Values from experiment

Na3NdB2O6 (P21/c, Z = 4, diffraction) by measurement -> cell volume V 597.2 Å³
Ni (fcc, Fm-3m, 4 atoms per cell, X-ray diffraction) by measurement -> cell volume V 44.36 Å³
Nb3Si (cubic, Cu3Au type, Pm-3m, Z = 1) by measurement -> cell volume V 74.67 Å³
AgC6O3N3H4 (P-1, 34 atoms per cell, 153 K, diffraction) by measurement -> cell volume V 344.1 Å³